Calculated properties

With r²SCAN+rVV10, we obtain for Ba2 Pd1 Si1 [R3m, #160] a mean atomic volume of 37 A^3/atom. With r²SCAN+rVV10, we obtain for CaLa2Se3 [P-3m1] a mean atomic volume of 27 A^3/atom. With DFT-PBEsol, we obtain for Ge2 Hg2 Se1 Te1 [P2₁/m, #11] a mean atomic volume of 25 A^3/atom. With r²SCAN+rVV10, we obtain for Cu1 Ni1 Rh8 [P4/mmm, #123] (under 16 GPa) a mean atomic volume of 12 A^3/atom. With DFT-r2SCAN, we obtain for ErPtGa [Pnma] a mean atomic volume of 19 A^3/atom. Calculations on Al1 As1 S1 Se3 [P1, #1] (+1.6% uniaxial strain parallel to [010]) with HISS yield a mean atomic volume of 27 A^3/atom. Calculations on Ca1 S8 Y6 [Fm-3m, #225] with DFT-r2SCAN yield a mean atomic volume of 22 A^3/atom. Calculations on RuAl2 [I4/mmm] with AM05 yield a mean atomic volume of 14 A^3/atom. With r²SCAN+rVV10, we obtain for Br1 Hg1 In1 Se1 [P3m1, #156] a mean atomic volume of 30 A^3/atom. Calculations on P1 Ru1 Ta1 [Pnma, #62] with DFT-r2SCAN yield a mean atomic volume of 14 A^3/atom. Calculations on Ga2 Pt9 Sb1 [P4/mmm, #123] with DFT-r2SCAN yield a mean atomic volume of 15 A^3/atom. Calculations on In3 La1 Sc2 [P4/mmm, #123] with DFT-PBEsol yield a mean atomic volume of 24 A^3/atom. With DFT-r2SCAN, we obtain for F1 O8 Pa1 S2 [P-3m1, #164] a mean atomic volume of 12 A^3/atom. With DFT-r2SCAN, we obtain for Sc11Cu4Al9 [Cmmm] a mean atomic volume of 18 A^3/atom. Calculations on KSbBrF3 [P-1] with DFT-r2SCAN yield a mean atomic volume of 21 A^3/atom. With r²SCAN+rVV10, we obtain for La5 Sb2 Sn2 [Cmce, #64] a mean atomic volume of 33 A^3/atom. With DFT-r2SCAN, we obtain for Au2 In1 Sr2 [P4/mbm, #127] a mean atomic volume of 28 A^3/atom. Calculations on HfCo2Bi [P3] with r²SCAN+rVV10 yield a mean atomic volume of 17 A^3/atom. With DFT-r2SCAN, we obtain for Cs1 F6 Pd1 Tl1 [Imma, #74] a mean atomic volume of 19 A^3/atom. Calculations on B1 C1 La4 Pd2 Zn2 [I4/mmm, #139] with PET-MAD-S 1.6 (machine-learned potential) yield a mean atomic volume of 23 A^3/atom. Calculations on Ba1 Ga1 Pd1 [P-6m2, #187] with rSCAN yield a mean atomic volume of 27 A^3/atom. With r²SCAN+rVV10, we obtain for Cl4 Ho1 Na1 [P-1, #2] a mean atomic volume of 24 A^3/atom. With rVV10, we obtain for C16H6S6 [C2/c] (at 6 GPa) a mean atomic volume of 10 A^3/atom. In experiments on C16H6S6 (C2/c) at ambient pressure, the volume is 12.73 Å³/atom (160 K, diffraction). Calculations on Sc3OsC4 [Immm] with DFT-r2SCAN yield a mean atomic volume of 12 A^3/atom. In experiments on it, the volume is 11.51 Å³/atom (293 K, diffraction). With DFT-r2SCAN, we obtain for TiRhSn [Cm] a mean atomic volume of 18 A^3/atom. With DFT-r2SCAN, we obtain for CaCdCu4O6 [Pmm2] (-0.5% biaxial strain in the (001) plane) a mean atomic volume of 12 A^3/atom. With DFT-r2SCAN, we obtain for Ba1 Bi2 Ga6 Ir8 [P4/mmm, #123] a mean atomic volume of 18 A^3/atom. Calculations on CdHg4Se5 [I-4] (-3% biaxial strain in the (001) plane) with PET-MAD-S 1.6+D3(BJ) (machine-learned potential) yield a mean atomic volume of 29 A^3/atom. Calculations on Ba7Cd2Zn4Hf4O21 [Cmmm] with DFT-r2SCAN yield a mean atomic volume of 16 A^3/atom. Calculations on Ca1 O2 [Immm, #71] (under 2.5 GPa) with DFT-r2SCAN yield a mean atomic volume of 13 A^3/atom. With PET-OMAD-S (machine-learned potential), we obtain for Nb1 Ni3 [Pmmn, #59] (-2% uniaxial strain parallel to [010]) a mean atomic volume of 12 A^3/atom. When unstrained Nb1 Ni3 (Pmmn) is measured, the volume is 12.44 Å³/atom (diffraction). With DFT (LDA), we obtain for KBiSe2 [R3m] (at 6 GPa) a mean atomic volume of 26 A^3/atom. Experiment gives KBiSe2 (R-3m) at ambient pressure a volume of 30.22 Å³/atom (298 K, diffraction).